First-principles data

Compound; Symmetry; Theory; Result; measured
SnPd4MgSc2; R-3m, no. 166; r2SCAN; "C11 196 GPa; C12 92.2 GPa; C13 85.7 GPa; C33 200 GPa; C44 36.0 GPa; C14 -17.8 GPa"; -
Y3ScO6; Ia-3; GW (G0W0 from r²SCAN); computed band gap 5.91 eV; -
tungstyl chloride (WO2Cl2); Pmc21, no. 26; LDA; computed band gap 1.46 eV; WO2Cl2 (Cc): band gap 2.8 eV (UV-vis diffuse reflectance)
RhTi5S10; P-1; r2SCAN; magnetization M 0.00 μB per atom; -